Calculated properties

Formula & Space group & Case & Method & Remark & Result & experiment \\
\hline
TiMnSc$_{2}$O$_{6}$ & No. 146 & - & r²SCAN & - & maximum local spin moment 4.216 Bohr magnetons & - \\
perovskite manganese titanate & - & - & AK13 & not the ground state & maximum local spin moment 4.608 Bohr magnetons & MnTiO3 (R-3): ordered moment = 4.529 μB (for Mn, 5 K, neutron powder diffraction) \\
orthorhombic CuGeO3 & Pmma & +1% biaxial strain in the (001) plane & HSE06+D3(BJ) & not the ground state & maximum local spin moment 0.777 Bohr magnetons; total energy per atom referenced to zero strain 1.357 meV/atom; mean in-plane stress σ$_{∥}$ (positive = tensile) 1.842 GPa & - \\
NiO (nickel oxide) & No. 225 & ferromagnetic (111) sheets with alternating magnetization & HSEsol & - & maximum local spin moment 1.655 Bohr magnetons & NiO (Fm-3m): ordered moment = 1.8 μB (for Ni, neutron diffraction) \\
MnFr$_{3}$O$_{4}$ & No. 44 & - & N12 & - & maximum local spin moment 1.508 Bohr magnetons & - \\
Rh2O3(II)-type ferric oxide & No. 60 & - & HSE & - & maximum local spin moment 4.181 Bohr magnetons & Fe2O3 (R-3c): ordered moment = 4.6 μB (for Fe) \\
KMoPO5Cl & P4/nmm & (100) surface, 12.9 Å film & HISS & - & maximum local spin moment 0.514 Bohr magnetons & - \\
PrSCl & No. 129 & - & TASK & - & maximum local spin moment 1.875 Bohr magnetons & - \\
Cs$_{2}$OsCl$_{6}$ (caesium hexachloroosmate) & No. 225 & (110) slab, 10.8 Å thick layer & r²SCAN & - & maximum local spin moment 1.584 Bohr magnetons & - \\
V$_{2}$HfTe$_{4}$ & No. 12 & - & HSE & not the ground state & maximum local spin moment 2.516 Bohr magnetons & - \\
Mn$_{5}$Si & No. 155 & - & HISS & - & maximum local spin moment 4.339 Bohr magnetons & - \\
Mn$_{2}$CrCl$_{6}$ & No. 12 & - & HSE & - & maximum local spin moment 4.483 Bohr magnetons & - \\